| Crystal | Symmetry | Case | Method | Volume [Å³ per atom] | experiment |
|---|---|---|---|---|---|
| NaTl2Bi | P4/mmm | - | r2SCAN meta-GGA | 29.3 | - |
| F8GePb | I4_1/amd | - | r2SCAN meta-GGA | 13.0 | - |
| BaHgO2 | R-3m | +2.4% uniaxial strain along [1-100] | PET-MAD-S 1.6 (machine-learned potential) | 24.1 | unstrained BaHgO2 (P6322): volume = 20.59 Å³/atom (diffraction) |
| orthorhombic silicon disulfide | Ibam | +1.2% uniaxial strain along [100] | MACE-MPA-0+D3(BJ) (machine-learned potential) | 24.3 | unstrained SiS2 (Ibam): volume = 24.96 Å³/atom (diffraction) |
| Rb3V5O14 | P31m | - | r2SCAN meta-GGA | 16.5 | volume = 15.78 Å³/atom (293 K, diffraction) |
| cubic rubidium hexabromostannate | - | - | DFT (PBE) | 37.0 | - |
| half-Heusler NbRuSb | F-43m | - | PET-OMAD-S (machine-learned potential) | 19.1 | - |
| BaFeON | Cmcm | - | r2SCAN+rVV10 | 15.3 | - |
| tetragonal lanthanum oxychloride | P4/nmm | - | optB86b-vdW | 19.3 | volume = 19.47 Å³/atom (293 K, diffraction) |
| CaBrCl (calcium bromide chloride) | P2/m | - | DFT (PBE) | 35.2 | - |
| half-Heusler MgPtSb | F-43m | - | DFT-LDA | 20.1 | - |
| ZrIrPt | Pnma | - | DFT (PBEsol) | 16.3 | - |
| FeNiPt2 | P4/mmm | - | r2SCAN meta-GGA | 13.5 | - |
| Al3Ir4Mg | P4/mmm | - | r2SCAN meta-GGA | 13.7 | - |
| MnP2Ru3 | Pmn2_1 | - | DFT-LDA | 12.0 | - |
| pyrochlore lutetium stannate | - | - | r2SCAN meta-GGA | 12.4 | - |